{"compound": "Ti4O5", "space_group": "I4/m", "method": "r2SCAN+U", "bulk modulus B_0 [GPa]": 180}
{"compound": "B2 NiSi", "space_group": "Pm-3m", "method": "r2SCAN", "shear modulus μ [GPa]": 27.8, "Young modulus [GPa]": 79.8, "Poisson's ratio (μ)": 0.43, "ρ_calc [g/cm3]": 6.57, "bulk modulus B [GPa]": 201, "universal anisotropy index A^U": 8.9, "measured": "NiSi (B31 (MnP type), Pnma): density 5.86 g/cm³; NiSi (Pnma): Young's modulus 132 GPa (average for polycrystalline thin film), bulk modulus 165 GPa (powder, 300 K, synchrotron X-ray diffraction in a diamond anvil cell)"}
{"compound": "SnCdAg2Te3S", "space_group": "Cm", "method": "HSE06 + spin-orbit coupling", "Seebeck coefficient along the maximum-conductivity direction at zero doping and T = 300 K [μV/K]": -113, "Seebeck coefficient along the maximum-conductivity direction at zero doping and T = 600 K [μV/K]": -76, "Seebeck coefficient along the maximum-conductivity direction at zero doping and T = 900 K [μV/K]": -35, "S (undoped, second-best conducting axis, 300 K) [μV/K]": -670, "S (undoped, second-best conducting axis, 600 K) [μV/K]": -362, "S (undoped, second-best conducting axis, 900 K) [μV/K]": -258}
{"compound": "V2RhTe6", "space_group": "C2/m", "method": "r2SCAN+rVV10", "layer-to-layer distance in the crystal [Å]": 6.40, "minimum interatomic separation between neighbouring layers [Å]": 3.62}
{"compound": "Rb3K2AgBi2", "space_group": "R-3m", "method": "PBEsol", "remark": "doubtful: the gap is so narrow that the bands may be inverted", "effective mass of electrons [m_0]": 0.11}
{"compound": "PbIn2CdP4(100) slab", "space_group": "I-4", "method": "r2SCAN+rVV10", "surface energy γ [J m⁻²]": 0.77}
{"compound": "LaMg4Ca3", "space_group": "P4/mmm", "system": "neutral missing Mg atom (next to 4 Ca and 4 La), 32-atom cell", "method": "r2SCAN", "density of states within about 0.4 eV of the Fermi energy [states/eV per atom]": 0.902}
{"compound": "CuIrCa", "space_group": "Imma", "method": "r2SCAN", "bulk resistivity times mean free path along the axis where the product is largest [×10⁻¹⁶ Ω m²]": 21.9, "charge-current spin polarization P_j [%]": 5}
{"compound": "Ba9In3O2", "space_group": "P-3m1", "method": "r2SCAN", "electron population outside the atomic regions per formula unit": 0.37}
{"compound": "BaCaMg4Sb2Bi2", "space_group": "Cm", "method": "LDA", "heat of formation [eV per atom]": -0.71}
{"compound": "SnGaPdIrSr", "space_group": "P4/nmm", "method": "r2SCAN", "ε_1 at 633 nm": -7.6, "imaginary part of the dielectric function at 633 nm": 14}
{"compound": "Nb4W3Rh", "space_group": "Pmmm", "method": "r2SCAN", "plasma frequency [eV]": 4.99, "Fermi-surface rms average of v_F [×10⁵ m/s]": 4.94, "product of electrical resistivity ρ and carrier mean free path λ [×10⁻¹⁶ Ω m²]": 11.1, "smallest intraband plasma frequency [eV]": 4.79, "maximum Drude plasma frequency [eV]": 5.32, "figure of merit ρλ along the optimal transport axis [×10⁻¹⁶ Ω m²]": 10.0}
{"compound": "BiSn6Ir5", "space_group": "I4mm", "method": "r2SCAN", "single-crystal elastic constant C11 [GPa]": 242, "single-crystal elastic constant C12 [GPa]": 125, "single-crystal elastic constant C13 [GPa]": 94.0, "single-crystal elastic constant C33 [GPa]": 247, "single-crystal elastic constant C44 [GPa]": 55.7, "single-crystal elastic constant C66 [GPa]": 93.0}
{"compound": "Al2ScSi2", "space_group": "P-3m1", "system": "Mn dopant on a Sc site, 16.7% Mn", "method": "LDA", "remark": "doubtful: the k-mesh, or the interpolation on it, may be too coarse", "density of states within about 0.4 eV of the Fermi energy [states/eV per atom]": 0.375}
{"compound": "GaIn3P4", "space_group": "P-43m", "system": "P on the Ga site, in the growth that favours it most", "method": "r2SCAN with HSE06 band edges", "formation energy (charge +2, Fermi level at VBM) [eV]": 0.02, "formation energy (charge +1, Fermi level at VBM) [eV]": 0.94, "formation energy (charge 0, Fermi level at VBM) [eV]": 2.03, "formation energy (charge -1, Fermi level at VBM) [eV]": 3.71, "formation energy (charge -2, Fermi level at VBM) [eV]": 5.77}
{"compound": "Ba4Ti3O10", "space_group": "I4/mmm", "method": "r2SCAN", "ρ_calc [g/cm3]": 6.020, "mean nearest-neighbour distance [Å]": 2.171, "lattice parameter a [Å]": 4.005, "c [Å]": 29.34, "mean distance between the titanium site and the 6 closest atoms [Å]": 1.998}